Calculated properties

Formula	Symmetry	measured	Method	Remark	Result
Sr$_{4}$V$_{3}$O$_{10}$	No. 71	-	r2SCAN+U	In frozen waves, with the same functional and other k-points, the mode nearest to the one at 581 cm⁻¹ lies at 606, so that frequency is doubtful	pressure coefficient of the highest-frequency mode 3.6 cm-1/GPa; γ$_{i}$ of the highest-frequency mode 0.90; smallest Gruneisen parameter of phonon modes at 50 cm-1 and above 0.67; B$_{0}$ 156 GPa
Ga$_{7}$BN$_{8}$	No. 8	-	DFT-r2SCAN	-	pressure coefficient of the highest-frequency mode 3.9 cm-1/GPa; γ$_{i}$ of the highest-frequency mode 1.06; smallest Gruneisen parameter of phonon modes at 50 cm-1 and above -0.3; B$_{0}$ 209 GPa
CaNbO$_{4}$	No. 2	-	DFT-r2SCAN	-	pressure coefficient of the highest-frequency mode 7.2 cm-1/GPa; γ$_{i}$ of the highest-frequency mode 0.64; B$_{0}$ 87 GPa
BeGeAsP	Cc	-	DFT-r2SCAN	-	pressure coefficient of the highest-frequency mode 11.6 cm-1/GPa; γ$_{i}$ of the highest-frequency mode 1.65; smallest Gruneisen parameter of phonon modes at 50 cm-1 and above -0.5; B$_{0}$ 84 GPa
δ-WN	No. 187	bulk modulus 342 GPa (powder, hydrostatic volume compression)	DFT-r2SCAN	-	pressure coefficient of the highest-frequency mode 3.7 cm-1/GPa; γ$_{i}$ of the highest-frequency mode 3.07; smallest Gruneisen parameter of phonon modes at 50 cm-1 and above 1.91; B$_{0}$ 399 GPa
spinel Co$_{3}$S$_{4}$	-	-	DFT-r2SCAN	-	pressure coefficient of the highest-frequency mode 2.9 cm-1/GPa; γ$_{i}$ of the highest-frequency mode 0.80; smallest Gruneisen parameter of phonon modes at 50 cm-1 and above -0.2; B$_{0}$ 107 GPa
tetragonal Mn$_{3}$Ge	No. 139	Mn3Ge (hexagonal kagome, antiferromagnetic, P63/mmc): bulk modulus 65.9 GPa (single crystal, 300 K, resonant ultrasound spectroscopy)	DFT-r2SCAN	-	pressure coefficient of the highest-frequency mode 4.1 cm-1/GPa; γ$_{i}$ of the highest-frequency mode 1.76; smallest Gruneisen parameter of phonon modes at 50 cm-1 and above 1.11; B$_{0}$ 120 GPa
Pt$_{2}$Te	No. 194	-	DFT-r2SCAN	-	pressure coefficient of the highest-frequency mode 2.6 cm-1/GPa; γ$_{i}$ of the highest-frequency mode 2.60; smallest Gruneisen parameter of phonon modes at 50 cm-1 and above 2.0; B$_{0}$ 162 GPa
rock-salt AgBr	Fm-3m	bulk modulus 40.6 GPa (rock salt, 298 K, adiabatic, ultrasonic pulse)	DFT-r2SCAN	-	pressure coefficient of the highest-frequency mode 7.4 cm-1/GPa; γ$_{i}$ of the highest-frequency mode 4.10; smallest Gruneisen parameter of phonon modes at 50 cm-1 and above 4.1; B$_{0}$ 45 GPa